Computed values

Crystal & Space group & System & Functional & Remark & Result & experiment \\
\hline
In9Ni4Dy11 & Cmmm & - & r²SCAN & - & 5d-projected local density of states at the Fermi level per eV per dysprosium atom 0.65; 3d-projected local density of states at the Fermi level per eV per nickel atom 0.25; 5s-projected local density of states at the Fermi level per eV per indium atom 0.033; 5p-projected local density of states at the Fermi level per eV per indium atom 0.27 & - \\
RhNb & Pmma & Co_{Rh} (site 2 of 2), on 1 of 12 sublattice sites & HSE06 & - & density of states within about 0.4 eV of the Fermi energy 0.720 states/eV per atom & - \\
CsZnTiCl6 & C2 & - & r2SCAN+U+rVV10 & - & per-atom electron population of the occupied Cs(5p) states 6.0; centre of gravity of the occupied Cs 5p states with respect to the top of the valence band -7.52 eV; per-atom electron population of the occupied Zn(3d) states 10; centre of gravity of the occupied Zn 3d states with respect to the top of the valence band -6.22 eV; per-atom electron population of the occupied Ti(3d) states 2.4; centre of gravity of the occupied Ti 3d states with respect to the top of the valence band -2.40 eV & - \\
AlAgO2 & P63/mmc & - & r²SCAN & - & volume 11.0 Å^3/atom & volume 11.09 Å³/atom (diffraction) \\
ordered K0.5Li0.5YSe2 & Cmcm & - & r2SCAN+rVV10 & - & mean Bader atomic volume of potassium 20.9 Å^3; mean Bader atomic volume of lithium 3.4 Å^3; mean Bader atomic volume of yttrium 15.3 Å^3; mean Bader atomic volume of selenium 37.9 Å^3 & - \\
Ba3HfSn2O9 & P-3m1 & electrons & r2SCAN+SOC & - & Seebeck coefficient at 900 K and a carrier concentration of 1e+18 cm⁻³ -492 μV K⁻¹; Seebeck coefficient at 900 K and a carrier concentration of 1e+19 cm⁻³ -297 μV K⁻¹; Seebeck coefficient at 900 K and a carrier concentration of 1e+20 cm⁻³ -124 μV K⁻¹ & - \\
VTiAs & P4/nmm & - & r²SCAN & - & density of states within about 0.2 eV of the Fermi energy 0.555 states/eV per atom; free-carrier plasma energy averaged over all directions 2.938 eV; Drude plasma frequency for light polarized in the basal plane 3.355 eV; unscreened plasma frequency along c 1.840 eV; product of resistivity and electron mean free path, averaged over directions 19.83 10⁻¹⁶ Ω m²; ρ_0λ within the basal plane 16.80 10⁻¹⁶ Ω m² & - \\
Sr2Sc2O5 & C2/m & at 5 GPa & r²SCAN & - & lowest ω_opt(Γ) (< 0 if imaginary) 123.3 cm^-1; relative permittivity ε_r (electronic contribution, averaged over directions) 3.952; n_avg (long-wavelength limit, mean over directions) 1.988 & - \\
AuCsTe2Se & C2/c & (021) surface plane & r2SCAN+rVV10 & perhaps lowered by a distortion & specific surface energy 0.25 J m-2 & - \\
C15H17BrN2O4 & P21 & - & r2SCAN+rVV10 & - & effective electron mass in the a direction 2.7 m0 & - \\
ScK3Cl6 & R-3 & - & r2SCAN+rVV10 & - & energy above the hull (EAH) 34 meV/atom; cohesive energy (E_coh) 3.89 eV atom⁻¹; mass density 2.00 g/cm3 & - \\
Ag2CaGe & R-3m & - & r2SCAN+SOC & - & formation energy from the elements -0.19 eV atom⁻¹ & - \\
Zn4Rh5Mo & P4/mmm & - & r²SCAN & - & d_NN(Rh–Zn) 2.56 Å; d_NN(Mo–Rh) 2.70 Å & - \\
CuLi6B4O10 & P1 & - & r²SCAN & - & net magnetization 0.060 T & - \\
CoBPO6H2 & P3121 & - & r2SCAN+U & - & main component V_zz of the EFG tensor at B -0.62 ×10²¹ V/m²; B-site field-gradient asymmetry parameter 0.56; B NQCC (absolute value) 0.612 MHz; max. NQR freq. (B) 0.321 MHz; main component V_zz of the EFG tensor at P -2.65 ×10²¹ V/m²; P-site field-gradient asymmetry parameter 0.58 & - \\
amorphous silicon calcium oxide (Si0.94Ca0.06O1.94) & - & - & r2SCAN+rVV10 & a learned potential made the glass & electronic dielectric constant 2.23; ε_s 4.43 & - \\